First-principles data

Within GGA-PBE, TaTiC2 (P-6m2, hexagonal) is found to have a formation energy of -0.62 eV per atom.
Experiment gives unstrained In (I4/mmm) a volume of 26.14 Å³/atom (diffraction). face-centered tetragonal In (biaxially strained by +0.5% in the (001) plane) was studied in r²SCAN, where its volume equals 26.4 Å³ per atom.
Within PET-OMAD-S (machine-learned potential), ordered InP0.75As0.25 (R3m, rhombohedral) is found to have a bulk modulus of 62 GPa.
Within PET-MAD, on a structure that it relaxed and DFT didn't, the (110) surface of ScPt2In (Fm-3m) is found to have an adsorption energy of O by a learned potential, which relaxed the structure of -0.52 eV, an adsorption energy of CO by a learned potential, which relaxed the structure of -1.21 eV and an adsorption energy of O less that of CO by a learned potential, which relaxed the structure of 0.69 eV.
Within r²SCAN, Mg2Co2O(OH)7 (Pm, monoclinic) is found to have a formation energy of -1.50 eV per atom.
PdRhSe2I2 (C2/m, monoclinic) was studied in rev-vdW-DF2, where its density equals 6.40 g/cm³ and its states at Fermi level equals 0.30 per eV per atom.
Within PBEsol+D3, β-Li3Sb (shear strain of +5.4% between the [001] and [110] directions) (remark: doubtful: differences from other cells or methods may come from unequal k-meshes, smearings or other settings) is found to have an electron effective mass of 0.35 electron masses.
Heusler HoPd2Sb was studied in r²SCAN, where its density equals 10.81 g/cm³ and its states at Fermi level equals 0.29 per eV per atom.
Within GGA-PBEsol, B3N2P (I-4m2, tetragonal) is found to have a formation energy of -0.62 eV per atom.
Ac2IrHg (Fm-3m, cubic) was studied in r²SCAN, where its magnetic moment equals 0.00 μB per atom.
HfMoC2 (P-3m1, trigonal) was studied in DFT-LDA, where its density of states within about 0.4 eV of the Fermi level equals 0.423 states/eV per atom.
Within r²SCAN, ordered K0.5Na0.5AuH3 (Cmme, orthorhombic) is found to have a calculated Kane energy of the transition across the least direct gap of 3.99 eV.
Rb2CuF4 (Cmce, orthorhombic) was studied in r²SCAN, where its volume equals 17.1 Å³ per atom.
LaAuGe (P63mc, hexagonal) was studied in r²SCAN, where its shear modulus equals 43 GPa and its Young's modulus equals 111 GPa.
In the lab, unstrained BAs (cubic, F-43m) shows a band gap of 1.81 eV. cubic BAs (under uniaxial strain of +4.5% in the [111] direction, other dimensions fixed) was studied in HSE06@PBE, where its calculated band gap equals 1.71 eV.
NiCu2Al (F-43m, cubic) was studied in EAM (force field), where its bulk modulus equals 110 GPa.
Within GGA-PBEsol, GaAlSb2 (I-42d) (remark: doubtful) is found to have a static dielectric constant of 16.1.
Within isotropic Eliashberg theory in PBEsol, PdAuBi2 (P-3m1, trigonal) is found to have a superconducting temperature by isotropic Eliashberg theory of 0.6 K.
Within GGA-PBEsol, ordered Mg0.5Zn0.5O (P4/mmm, tetragonal) is found to have a lattice constant a of 3.002 Å, a lattice constant c of 4.237 Å, a density of 5.292 g/cm³, a mean distance to the nearest neighbour of 2.118 Å, a shortest distance from Mg to its first shell of neighbours of 2.118 Å and a longest distance from Mg to its first shell of neighbours of 2.123 Å.
In experiments on unstrained CaTe (Fm-3m), the volume is 31.93 Å³/atom (diffraction). rock-salt CaTe (biaxially strained by -1% in the (001) plane) was studied in GGA-PBEsol, where its volume equals 30.6 Å³ per atom.
Within rev-vdW-DF2, LiBiTe2 (R-3m, rhombohedral) is found to have a formation energy of -0.53 eV per atom.
Within r²SCAN, ε-Ti2N (P42/mnm, tetragonal) (+0.8% [110] uniaxial strain) is found to have a density of states within about 0.2 eV of the Fermi level of 0.456 states/eV per atom, a Drude plasma energy (mean over directions) of 3.888 eV, a resistivity times mean free path, ρλ (mean over directions) of 13.07 10⁻¹⁶ Ω m², an energy relative to the unstrained cell of 0.897 meV/atom and a uniaxial stress, positive in tension of 2.906 GPa.
Within r²SCAN+rVV10, Gd2O2(CN2) (P-3m1, trigonal) is found to have a volume of 14.4 Å³ per atom.
Within GGA-PBE, Pa3Np (Pm-3m, cubic) is found to have a largest atomic moment of 3.31 μB, a magnetisation of 0.00 T, a size of the spin polarisation at Fermi level of 0.0 % and a lead of parallel spins over the best other order of -58.7 meV per magnetic atom.
When Cu2O (Pn-3m) is measured, the band gap is 2.12 eV (300 K). cuprite (Cu2O) was studied in GW (G0W0@PBE), where its calculated smallest direct gap equals 1.325 eV.
Within GGA-PBEsol, Rh3Ag (P4/mmm) (remark: without LO-TO splitting) is found to have a highest zone-center phonon of 252 cm⁻¹.
Na5Ti2Sb4 (C2, monoclinic) was studied in r²SCAN, where its density equals 3.59 g/cm³, its energy above competing phases equals 75 meV/atom and its cohesive energy equals 2.78 eV/atom.
AgPdO3 (Im-3) was studied in r²SCAN, where its density equals 7.82 g/cm³, its energy above competing phases equals 80 meV/atom, its cohesive energy equals 3.39 eV/atom and its states at Fermi level equals 0.42 per eV per atom.
Measurements on TiCl4 (P21/c) find a volume of 29.62 Å³/atom (150 K, diffraction). Within PET-OMat-S+D3(BJ) (machine-learned potential), TiCl4 (C2/c) is found to have a volume of 24.7 Å³ per atom.
Experimentally, Pb2CdTeO6 (monoclinic) has a density of 8.932 g/cm³ (calculated from X-ray cell). Within r²SCAN, Pb2CdTeO6 (R-3, rhombohedral) is found to have a density of 8.83 g/cm³, an energy above competing phases of 13 meV/atom and a cohesive energy of 3.87 eV/atom.
Within r²SCAN, LiSrAuSnP (P4/nmm, tetragonal) is found to have a volume of 21.9 Å³ per atom.
Within r²SCAN+U+rVV10, pyrochlore Lu2V2O7 is found to have a density of 7.77 g/cm³ and an energy above competing phases of 25 meV/atom.